We ran r²SCAN+SOC on VPt4Pd2 intermetallic in C2/m, monoclinic and found that its DOS near E_F (about ±0.2 eV) is 0.910 states/eV per atom.
When ScTiCo6 intermetallic in Fm-3m, cubic (double counting: fixed, bands: r2scan, kelvin: 600) is calculated with r²SCAN+DMFT at 600 K with a fixed double counting, the magnetic-ion contribution to the states at the poorer edge of the DMFT gap (0 if there is no gap or a wide band sets it) is 0.00 %.
When lead chromium oxide (Pb3CrO6) in Cmc21, orthorhombic is calculated with r2SCAN meta-GGA, the average volume per atom is 17.3 A^3/atom.
When the Sc(0001)–CaF2(110) interface is calculated with r²SCAN+rVV10 with HSE06 band edges, the E_c − E_F at the interface is 2.00 eV.
We ran r²SCAN+rVV10 on Ga4TeSe3 in P63mc, hexagonal and found that its CBM effective mass is 0.16 m₀.
When sodium silver manganese chloride (Na2Ag2MnCl6) in C2/m, monoclinic is calculated with r²SCAN+U+rVV10, the main component V_zz of the EFG tensor at Mn is -1.99 ×10²¹ V/m², the η of the EFG at Mn is 0.01, the absolute value of eQV_zz/h at the manganese nucleus is 15.9 MHz and the max. NQR freq. (Mn) is 4.77 MHz.
We ran r2SCAN meta-GGA on ZrMn2CP in Cmcm, orthorhombic and found that its number of electrons in occupied 4d states per Zr atom is 2.9, its number of electrons in occupied 3d states per Mn atom is 5.8, its centroid of the occupied Mn 3d PDOS (E_F = 0) is -2.56 eV, its number of electrons in occupied 2p states per C atom is 3.4, its centroid of the occupied C 2p PDOS (E_F = 0) is -3.99 eV and its number of electrons in occupied 3p states per P atom is 3.8.
We ran PET-MAD-S 1.6+D3(BJ) (machine-learned potential) on strontium lutetium silver fluoride (Sr2LuAgF8) in I4/mmm, tetragonal and found that its lowest Γ-point phonon frequency excluding acoustic modes (imaginary reported as negative) is 92.71 cm⁻¹.
We ran a hybrid's calculation of manganese's light (HSE06 ΔSCF on r²SCAN+U's structure, scaled to measurement) on cesium magnesium aluminum fluoride (CsMgAlF6) in Imma, orthorhombic and found that its photon energy of Mn(II) emission is 2.052 eV.
We ran r²SCAN+rVV10 on Fm-3m CoSi2(110) on Ima2 Ca2Ga2O5(010) and found that its shortest interfacial contact distance is 1.73 Å and its interfacial dipole energy is 0.945 eV.
We ran r2SCAN meta-GGA on Sr2PtAgIn4 intermetallic in Amm2, orthorhombic and found that its shear modulus μ is 25.5 GPa, its elastic modulus is 65.5 GPa, its Poisson ratio is 0.28, its calculated density is 7.68 g/cm³, its bulk modulus −V(∂P/∂V) is 47.6 GPa and its universal anisotropic index is 0.87.
We ran r2SCAN meta-GGA on Li4NiH4 in P42/n and found that its net spin moment is 0.00 Bohr magnetons per atom.
We ran r2SCAN meta-GGA on ZnIn14Sn intermetallic in P4/mmm, tetragonal and found that its ΔE_f is 0.04 eV/atom.
We ran r2SCAN meta-GGA on lead cadmium tin telluride (Pb4CdSnTe6) in P-3m1, trigonal (remark: without LO-TO splitting) and found that its highest-frequency Γ mode without LO–TO splitting is 129 cm⁻¹.
When La3Cu2Sn2 in Immm is calculated with r²SCAN+rVV10, the largest atomic magnetic moment is 0.13 μB, the spontaneous magnetization is 0.05 T and the magnitude of the spin polarization at the Fermi level is 41 %.
When V3Cr3W2 in R-3m is calculated with MACE-MPA-0 (machine-learned potential), the ΔE_f is -0.02 eV/atom.